YPuO₄ [P4/mmm] by r2SCAN -> theoretical density 8.80 g/cc, E_hull (compound itself excluded from the hull) 39 meV/atom, cohesive energy 6.60 eV/atom
PtCd [P4/mmm] by r2SCAN -> E_form -0.40 eV/atom
YICl [P21/m] by r2SCAN+rVV10 -> net magnetic moment μ 0.00 μB per atom
ZrICl₃ [Pc] by HSE06+D3 -> calculated VBM–CBM gap 3.25 eV
BaGa₂Se₄ [I422] by PBE -> cell volume per atom 29.9 Å³/atom
Hf₄ZrN₅ [I4/mmm] by r2SCAN -> density of states within about 0.4 eV of the Fermi energy 0.293 states/eV per atom
GdPdGa₂ [Cmcm] by r2SCAN -> calculated VBM–CBM gap 0.00 eV
Hf3ZrSe8 [P2/m], sheet, 1 layer by PBE+D3(BJ) -> cleavage energy E_cl 0.44 J m-2
antifluorite Li₂Se by PBEsol on HSE06 bands + SOC -> spherically averaged electron mobility μ_n (300 K) 120.3 cm² V⁻¹ s⁻¹, directionally averaged hole mobility at room temperature 28.89 cm² V⁻¹ s⁻¹
geikielite (MgTiO3) [R-3] by PBEsol -> cell volume per atom 10.2 Å³/atom; vs lab value: volume = 10.26 Å³/atom (diffraction)
RbTi₃O₅N [Immm] by r2SCAN+rVV10 -> bulk modulus 82 GPa
Co2Cu [R-3m], double counting: fixed, kelvin: 600 by PBEsol+DMFT at 600 K with a fixed double counting -> magnetic-ion PDOS normalized to the total DOS at the poorer DMFT gap edge (0 when the gap is absent or determined by a wide band) 0.0 %
cubic KTaO₃, -1.2% isotropic strain within the (001) plane by HSE06@PBE -> calculated VBM–CBM gap 3.93 eV; vs lab value: unstrained KTaO3 (cubic perovskite, Pm-3m): band gap = 3.57 eV (electroreflectance)
BaAg₂TiSe₄ [Pma2] by r2SCAN -> theoretical density 4.89 g/cc, E_hull (compound itself excluded from the hull) 27 meV/atom, cohesive energy 3.95 eV/atom
CrB-type CaSi [Cmcm] by revTPSS -> cell volume per atom 23.5 Å³/atom; vs lab value: volume = 24.22 Å³/atom (diffraction)
Ag₅CrCl₈ [Cmmm] by r2SCAN+U (remark: the magnetic order is undecided) -> largest local moment 2.77 Bohr magnetons, saturation magnetic polarisation J_s 0.00 T, energy advantage of parallel spin alignment over the best alternative arrangement 0.0 meV per magnetic atom
CaF2-type NiSi₂ by PBEsol -> cell volume per atom 13.0 Å³/atom; vs lab value: volume = 13.17 Å³/atom (diffraction)
InSb₂Se₄Br [R3m] by r2SCAN+rVV10 -> theoretical density 5.67 g/cc, cohesive energy 3.03 eV/atom
MgIr₂Ge [Fm-3m] by r2SCAN -> E_form -0.35 eV/atom
ScInN₂ [P-4m2], uniaxial strain ∥ [001]: -1.2% by PBEsol -> cell volume per atom 14.7 Å³/atom
YNi3B2 [P6/mmm] by r2SCAN+rVV10 -> E_form -0.47 eV/atom
CuSbS₂ [Pnma] by HSEsol -> cell volume per atom 20.1 Å³/atom; vs lab value: volume = 20.69 Å³/atom (diffraction)
rock-salt ScN [Fm-3m], +2.25% biaxial strain in the (001) plane by SevenNet-l3i5 (machine-learned potential) -> elastic strain energy 13.80 meV/atom, half-trace of the in-plane stress tensor (compression negative) 8.082 GPa
CsFeCrO₄ [P6₃] by r2SCAN -> largest local moment 3.52 Bohr magnetons, saturation magnetic polarisation J_s 0.27 T